YAgHfSe4 (P4122), (001) surface by r2SCAN → surface energy 0.50 J/m²
Tl4ThTe4 (C2/m) by r²SCAN+rVV10 → calculated least direct gap 1.43 eV, calculated band gap with spin-orbit coupling 1.07 eV
CaHf(BO$_3$)$_2$ (R$\bar{3}$), p-type transport by HSE06 + spin-orbit coupling → Seebeck coefficient at 600 K (doping 1e+18 per cm³) 790 μV/K, Seebeck coefficient at 600 K (doping 1e+19 per cm³) 592 μV/K, Seebeck coefficient at 600 K (doping 1e+20 per cm³) 394 μV/K, Seebeck coefficient at 600 K (doping 1e+21 per cm³) 202 μV/K
Rb$_3$AgPu$_2$O$_9$ (P$\bar{3}$m1) by r2SCAN → net moment 0.00 μB per atom
CaRhBi (010) (Pnma), 4.7 Å thick film by r2SCAN → work function 3.27 eV
MgVO3 (Cmcm), at 300 K by r²SCAN+U → cubic forces at classical thermal displacements percent of harmonic 15, four phonon percent of heat carrying phonons scattering 24, tunnelling percent of conductivity 3
Pb$_4$Po$_3$Te (Pm$\bar{3}$m) by r2SCAN → bulk modulus 40 GPa
Tl$_3$SbS$_3$ (R3m) by r²SCAN+rVV10 → mean electron mass 0.51 electron masses [experimental value: electron mass = 0.12 m_e (10 K, from exciton line shapes in wavelength-modulated reflection)]
ThMo$_2$Ge$_2$C (P4/mmm) by r²SCAN+rVV10 → calculated band gap 0.00 eV
tetragonal PbTiO$_3$ (P4mm) by r²SCAN+rVV10 → volume 12.6 Å³ per atom [experimental value: volume = 12.68 Å³/atom (298 K, diffraction)]
Ir$_2$VSi (P4/mmm) by r2SCAN → field gradient Vzz (V) 3.58 ×10²¹ V/m², field gradient's asymmetry (V) 0.24, quadrupole coupling size (V) 4.50 MHz, highest NQR line (V) 0.959 MHz
SiO$_2$ (C222$_1$), 4 GPa by r2SCAN → shear modulus (Hill average) 22.14 GPa, Young's modulus (Hill average) 56.37 GPa, Poisson's ratio (Hill average) 0.273, longitudinal speed of sound in a polycrystal 5.249 km/s, transverse speed of sound in a polycrystal 2.934 km/s [experimental value: SiO2 (amorphous) at ambient pressure: Poisson's ratio = 0.17, longitudinal speed of sound = 5950 m/s (approximate, in silica optical fiber), transverse speed of sound = 3.75 km/s (approximate); SiO2 (amorphous, fused quartz) at ambient pressure: shear modulus = 31 GPa (293 K); SiO2 (amorphous, vitreous) at ambient pressure: Young's modulus = 73 GPa (298 K)]
Ti3SiC2 (P63/mmc) by r2SCAN → bulk modulus 193 GPa [experimental value: bulk modulus = 185.6 GPa (polycrystal, 298 K, resonant ultrasound spectroscopy)]
InGa5NPSb4 (Pmm2) by PBEsol → density of states within about 0.4 eV of the Fermi level 0.086 states/eV per atom
NiTa2F12 (P-1) by r²SCAN+U+rVV10 → energy above hull 0.0 meV/atom, density 5.55 g/cm³, formation energy with spin-orbit coupling -3.255 eV/atom
CuBeP (P4/nmm) by r2SCAN → nearest neighbours (Be–P) 2.22 Å, nearest neighbours (Cu–P) 2.39 Å
Y5Cu2Te (I4/mcm), neutral Cu vacancy, Cu-rich by r2SCAN → defect formation energy 1.53 eV
sudburyite (PdSb) (P63/mmc) by r2SCAN → absorption of a small sphere in water (400 to 700 nm) 22 μm²/μm³, absorption of a small sphere in water (700 to 1350 nm) 3.7 μm²/μm³
Tm2Mo3Si4 (P21/c) by r2SCAN → shear modulus 109 GPa, Young's modulus 269 GPa, Poisson ratio 0.24, density 8.32 g/cm³, hydrostatic bulk modulus 171 GPa, universal anisotropy index 0.08
Al$_{0.9375}$Ga$_{0.0625}$P$_{0.4375}$Sb$_{0.5625}$/Cd$_{0.5}$Mg$_{0.5}$S$_{0.9375}$Te$_{0.0625}$ grown on InP(110) by HSE06 + spin-orbit coupling → hole barrier from the first layer into the second 1.555 eV, calculated first layer's gap 1.427 eV, calculated second layer's gap 2.526 eV
Li(111) (Im$\bar{3}$m) on top of Ca$_2$PI(0001) (R$\bar{3}$m) by r²SCAN+rVV10 (remark: this method failed a lab check: work of separation) → work of separation 0.429 J/m²
NbS (P$\bar{3}$m1), tin-for-niobium substitution, substituted fraction x = 1/18 by r2SCAN → lattice constant a 3.336 Å, lattice constant c 6.684 Å, mean distance from the doped site to its 6 nearest neighbours 2.705 Å, change in volume per atom 3.194 %
wolframite InTaO$_4$, temperature: 300 by HSE06 → lattice thermal conductivity in its best direction at 300 K by the Boltzmann equation in HSE06 15.37 W/(m K), mean lattice thermal conductivity with one isotope of each element at 300 K by the Boltzmann equation in HSE06 12.17 W/(m K), share of the heat-carrying phonons' scattering that is by four-phonon collisions at 300 K by the Boltzmann equation in HSE06 3.7 %, free path beyond which half of the heat is carried at 300 K by the Boltzmann equation in HSE06 46.8 nm, lattice thermal conductivity along a at 300 K by the Boltzmann equation in HSE06 12.07 W/(m K), lattice thermal conductivity along b at 300 K by the Boltzmann equation in HSE06 9.06 W/(m K)
K$_4$ReO$_5$ (I4) by r2SCAN → mean Bader basin volume (K) 19.9 Å³, mean Bader basin volume (Re) 11.7 Å³, mean Bader basin volume (O) 17.0 Å³